Calculated properties

crystal  space group  case  method  remark  result  experiment
NbWCo6  P-6m2  -  MACE-MPA-0 (machine-learned potential)  -  frequency of the lowest Γ-point optical mode (negative values denote imaginary frequencies) 107.1 1/cm  -
rhombohedral Sb  R-3m  -1% biaxial strain in the (0001) plane  PBEsol  doubtful  DOS within ~0.2 eV of EF 0.108 states/eV per atom  -
HgTe  F-43m  -  PBE  -  cell volume per atom 36.7 Å^3/atom  volume = 33.85 Å³/atom (diffraction)
Ti3O4  P21/m  -  PBE  -  shear elastic modulus 143 GPa; Young's modulus 360 GPa  -
Zn2Al5  C2/m  indium substituting for zinc, under +1.5% of biaxial strain in the (001) plane ({311} on the underlying cubic axes), 1 in 10  PET-OMAD-S (machine-learned potential)  -  energy of substitution 0.31 eV  -
Be(BF4)F  P21  -  r2SCAN+rVV10  without LO-TO splitting  highest optical phonon frequency at Γ 1331 1/cm  -
anti-Ruddlesden–Popper Ba4As2O  I4/mmm  -  r2SCAN+rVV10  -  calculated energy band gap 0.94 eV  -
MgCdSSe  Pmm2  -2% biaxial strain in the (001) plane  PBEsol  -  static k value 8.4  -
chromium disilicide (CrSi2)  I4/mmm  -  PBE  -  density ρ 5.02 g/cm3; cohesive energy (E_coh) 4.78 eV/atom; DOS at the Fermi level 0.09 per eV per atom  CrSi2 (C40, P6222): density = 4910 kg/m³
Y3Ag3Hg2  P-62m  -  LDA  -  total magnetic moment per atom 0.00 μB/atom  -
thallium tellurite (Tl2TeO3)  C2  -  r²SCAN  -  hole effective mass in the heaviest direction 11.41 m₀; DOS effective mass md* for holes 8.39 m₀; energy separation to the next band at the valence band maximum 0.17 eV; minimum splitting between the top two valence bands near the VBM 0.09 eV; ratio of the larger to the smaller of the average electron and hole effective masses 2.09; mean effective mass m* of the heavier charge carrier 3.02 m₀  -
Tm2PtO2S2Cl2  P-3m1  -  HSE06  4f levels left out  calculated energy band gap 2.38 eV  -